First-principles data

| crystal | symmetry | system | method | remark | result | experimental value |
|---|---|---|---|---|---|---|
| C-doped GaP (10^17 cm⁻³) grown at 900 °C with an anion share of 0 | - | - | r2SCAN | - | log₁₀(p/cm⁻³) 16.98; E$_{A}$ − E$_{V}$ 0.0392 eV; log10 concentration at the solubility limit (at./cm³) 16.52; thermodynamic supersaturation 0.120 eV | - |
| Li2ZrBr4Cl2 | C2/c | - | r²SCAN | - | calculated bandgap energy 3.37 eV | - |
| Hf$_{2}$Pd | I4/mmm | -1% biaxial strain in the (001) plane | PBE+SOC | - | electronic DOS in a window of about ±0.2 eV centered on the Fermi energy 0.634 states/eV per atom; mean magnitude of the group velocity on the Fermi surface 4.496 10⁵ m/s | - |
| Al$_{2}$As$_{2}$GaP | P3m1 | - | r²SCAN | - | calculated bandgap energy 1.64 eV | - |
| AgLuTe$_{2}$ | P3m1 | temperature: 300, bands: hse06, carriers: electrons, doping: 19 | strained cells' levels (r2SCAN, without spin-orbit coupling) | - | conduction-band deformation potential 1.4 eV | - |
| rhombohedral BaO$_{3}$Ti | R3m | +1% biaxial strain in the (0001) plane | GGA-PBEsol | - | lowest q = 0 optical phonon frequency ν$_{opt}$ (minus sign if imaginary) 157.8 cm⁻¹ | - |
| FeO | C2/c | - | r2SCAN+U | - | maximum spin polarization of the current over all directions 0.0 %; max. AM spin splitting 0.00 eV; mean altermagnetic band splitting 0.000 eV; energy of the lowest non-altermagnetic order relative to the lowest altermagnetic order -6.7 meV per magnetic atom | - |
| TaMoPt4 | Pmmm | - | r2SCAN, from the optical spectrum | - | ω$_{p}$,intra 5.84 eV | - |
| MnN$_{3}$Sr$_{3}$ | P6$_{3}$/m | double counting: following, kelvin: 600 | PBEsol+DMFT at 600 K, paramagnetic | - | charge gap of the paramagnetic DMFT solution 0.0 eV; DFT+DMFT mass enhancement factor 3.2; DMFT electronic specific heat coefficient per formula unit 47.6 mJ/(mol K²); long-time local moment from DMFT 1.8 μB; DMFT local moment μ$_{loc}$ (instantaneous) 2.32 μB | - |
| K2TcI6 | Fm-3m | - | r2SCAN+rVV10 | - | atomic volume 38.8 Å^3/atom | K2TcI6 (P21/c): volume = 38.60 Å³/atom (diffraction) |
| AgHMg$_{2}$ | I$\bar{4}$m2 | - | r²SCAN | - | atomic volume 15.4 Å^3/atom | - |
| wurtzite OZn | P6$_{3}$mc | -2.25% biaxial strain in the (0001) plane | GLLB-SC | - | hole effective mass (harmonic mean over directions) 0.737 m₀ | unstrained OZn (wurtzite, P63mc): hole mass = 0.59 m_e |
| NiPdSi$_{4}$ | P4/mmm | - | r²SCAN | - | c-axis resistivity–mean free path product 11.48 10⁻¹⁶ Ω m² | - |
| 211 MAX phase AlCV$_{2}$ | - | at 3 GPa | GGA-PBEsol | - | resistivity ρ at 300 K 16.0 uOhm cm | AlCV2 (P63/mmc) at ambient pressure: resistivity = 25 μΩ cm (300 K) |
| Co$_{3}$Si | Fm$\bar{3}$m | double counting: fixed, kelvin: 600 | PBEsol+DMFT at 600 K with a fixed double counting | - | magnetic-ion PDOS normalized to the total DOS at the poorer DMFT gap edge (0 when the gap is absent or determined by a wide band) 0.0 %; mean persistent Co moment (DMFT) 0.8 μB | - |
| Ni2PAs | C2/m | - | GGA-PBEsol | - | shortest interatomic distance 2.242 Å | - |
| ordered Sc$_{0.5}$In$_{0.5}$N | R$\bar{3}$m | +5.4% shear strain between [0001] and [1-100] | GGA-PBE | - | average electron effective mass 0.70 m₀ | - |
| CSb$_{3}$Zr$_{5}$ | P6$_{3}$/mcm | - | PBEsol, Reuss's bound at 300 K | - | B$_{R}$ (300 K, PBEsol) 122 GPa | - |
| FLuSe | P4/nmm | - | r²SCAN | - | magnetization M 0.00 Bohr magnetons per atom | - |
| NaHfI5 | C2/m | - | r²SCAN | - | theoretical density 4.89 g/cm3; cohesive energy 3.10 eV/atom | - |
| MgPbSe$_{2}$ | R$\bar{3}$m | - | GGA-PBEsol | without LO-TO splitting | highest optical phonon frequency at Γ 217 cm⁻¹ | - |
| BeLu$_{2}$O$_{4}$ | P2$_{1}$/m | - | HSE | - | calculated smallest direct band-gap energy E$_{g}$,dir 5.73 eV | - |
| CeMn2Ge2 | I4/mmm | - | r²SCAN | - | theoretical density 6.90 g/cm3; energy relative to competing phases -137 meV/atom; cohesive energy 4.24 eV/atom; density of states at the Fermi energy 0.43 per eV per atom | - |
| antifluorite Na$_{2}$O | - | - | WC | - | atomic volume 14.4 Å^3/atom | volume = 14.25 Å³/atom (diffraction) |